| formula | symmetry | functional | result | expt. |
|---|---|---|---|---|
| Ba2AlCrTe5 (barium aluminum chromium telluride) | #36 | r2SCAN+rVV10 | maximum spin moment within an atomic sphere 3.28 Bohr magnetons; energy of the lowest competing magnetic order relative to the lowest altermagnetic order -2.5 meV per magnetic atom | - |
| Cs4NpO5 (cesium neptunium oxide) | #79 | r2SCAN+U | maximum spin moment within an atomic sphere 1.01 Bohr magnetons | - |
| intermetallic Hf6FeIn2 | #189 | r2SCAN | maximum spin moment within an atomic sphere 1.37 Bohr magnetons | - |
| intermetallic Sc4CoPdCu2 | #166 | r2SCAN | maximum spin moment within an atomic sphere 1.38 Bohr magnetons | - |
| TlCrCl3 (thallium chromium chloride) | #62 | r2SCAN+U+rVV10 | maximum spin moment within an atomic sphere 3.42 Bohr magnetons; energy of the lowest competing magnetic order relative to the lowest altermagnetic order -6.2 meV per magnetic atom | - |
| Fe2MnSb | Fm-3m | r2SCAN | maximum spin moment within an atomic sphere 3.43 Bohr magnetons | - |
| MgCoP (magnesium cobalt phosphide) | #129 | r2SCAN | maximum spin moment within an atomic sphere 0.81 Bohr magnetons | - |
| intermetallic CoRhZnSn | #216 | r2SCAN | maximum spin moment within an atomic sphere 1.37 Bohr magnetons | - |
| Li4Cu3CrO8 (lithium copper chromium oxide) | #166 | r2SCAN+U | maximum spin moment within an atomic sphere 2.31 Bohr magnetons | - |
| Ba2MnF6 | I4/mmm | r2SCAN+U | maximum spin moment within an atomic sphere 4.17 Bohr magnetons | - |
| CoAs2O6 | #162 | r2SCAN+U | maximum spin moment within an atomic sphere 2.67 Bohr magnetons | ordered moment 2.66 μB (for Co, low-temperature neutron powder diffraction) |
| intermetallic Y8NiPd2 | #12 | r2SCAN | maximum spin moment within an atomic sphere 0.54 Bohr magnetons | - |
| Ca2CdNpO6 (calcium cadmium neptunium oxide) | #146 | r2SCAN+U | maximum spin moment within an atomic sphere 1.07 Bohr magnetons | - |
| CePt5Sb (cerium platinum antimonide) | #2 | r2SCAN | maximum spin moment within an atomic sphere 0.84 Bohr magnetons | - |
| Bi4Cu3V2O14 (bismuth copper vanadium oxide) | #2 | r2SCAN+U | maximum spin moment within an atomic sphere 0.68 Bohr magnetons | - |
| Cs2TcBrCl5 | #107 | r2SCAN+rVV10 | maximum spin moment within an atomic sphere 2.07 Bohr magnetons | - |
| Rb3KNp2Te6 (rubidium potassium neptunium telluride) | #12 | r2SCAN+rVV10 | maximum spin moment within an atomic sphere 3.27 Bohr magnetons | - |
| Ru2O2F3 | #15 | r2SCAN | maximum spin moment within an atomic sphere 0.16 Bohr magnetons; energy of the lowest competing magnetic order relative to the lowest altermagnetic order -0.6 meV per magnetic atom | - |
| Mg3V5O4(BO3)4 | #1 | r2SCAN+U | maximum spin moment within an atomic sphere 1.99 Bohr magnetons | - |
| C14H12MnN2O4S | #2 | r2SCAN+rVV10 | maximum spin moment within an atomic sphere 4.16 Bohr magnetons | - |
| intermetallic ScTiIn2 | #123 | r2SCAN | maximum spin moment within an atomic sphere 1.46 Bohr magnetons | - |
| Rb2CuMgF6 | Pmmm | r2SCAN+U | maximum spin moment within an atomic sphere 0.82 Bohr magnetons | - |
| intermetallic CoIr3Ga4 | #139 | r2SCAN | maximum spin moment within an atomic sphere 1.34 Bohr magnetons | - |
| intermetallic Y4MnIn | #12 | r2SCAN | maximum spin moment within an atomic sphere 3.43 Bohr magnetons | - |